DFT results

PBEsol run on CdZn2S3 [I-4m2] finished: volume per atom = 21 Å^3/atom
PBE run on K2BaCl4 [I-42d] finished: volume per atom = 30 Å^3/atom
r2SCAN run on PbTeO3 [Cc] finished: volume per atom = 18 Å^3/atom [experiment: PbTeO3 (C2/c): volume 17.79 Å³/atom (diffraction)]
MACE-MPA-0 (machine-learned potential) run on RhNiTi2 [P4/mmm] finished: volume per atom = 14 Å^3/atom
r2SCAN run on Ti3Nb2Ge3 [P6_3/mcm] finished: volume per atom = 17 Å^3/atom
r2SCAN run on Mo [Im-3m], uniaxial strain ∥ [111]: +1% finished: volume per atom = 16 Å^3/atom [experiment: unstrained Mo (Im-3m): volume 15.59 Å³/atom (diffraction)]
revPBE+D3 run on rutile SnO2 [P42/mnm], at 8 GPa finished: volume per atom = 12 Å^3/atom [experiment: SnO2 (P42/mnm) at ambient pressure: volume 11.91 Å³/atom (diffraction)]
r2SCAN run on Ti2WAl [Fm-3m] finished: volume per atom = 16 Å^3/atom
r2SCAN run on Sr2UN3Br [P6_3/mmc] finished: volume per atom = 21 Å^3/atom
r2SCAN run on RbKNiP2 [Cmcm] finished: volume per atom = 25 Å^3/atom
r2SCAN run on HgIn [R-3m] finished: volume per atom = 26 Å^3/atom [experiment: volume 24.25 Å³/atom (diffraction)]
r2SCAN+U run on K2InCrCl6 [R-3m] finished: volume per atom = 30 Å^3/atom
r2SCAN run on YAcAl2O6 [R32] finished: volume per atom = 11 Å^3/atom
r2SCAN run on Zr2Si2SbTe [P4mm] finished: volume per atom = 21 Å^3/atom
r2SCAN+U run on NaBaMn2O6 [P6_3/mmc] finished: volume per atom = 12 Å^3/atom
r2SCAN run on MnPtGa [Ima2] finished: volume per atom = 15 Å^3/atom [experiment: MnPtGa (P63/mmc): volume 15.08 Å³/atom (diffraction)]
MACE-MPA-0 (machine-learned potential) run on TiWC [R3m] finished: volume per atom = 13 Å^3/atom
PBEsol run on BeZnS2 [R3m] finished: volume per atom = 17 Å^3/atom
r2SCAN run on NaSrCu2F7 [C2/c] finished: volume per atom = 13 Å^3/atom
r2SCAN+rVV10 run on Th3Bi2 [I4/mmm] finished: volume per atom = 32 Å^3/atom
PBE run on cubic perovskite KTaO3, -2% isotropic strain within the (001) plane finished: volume per atom = 12 Å^3/atom [experiment: unstrained KTaO3 (Pm-3m): volume 12.69 Å³/atom (298 K, diffraction)]
PBEsol run on Mg3Sn2S2 [R-3m] finished: volume per atom = 22 Å^3/atom
r2SCAN run on CaNCl [C2/m] finished: volume per atom = 20 Å^3/atom
PBE run on LaMgPb [P-62m] finished: volume per atom = 30 Å^3/atom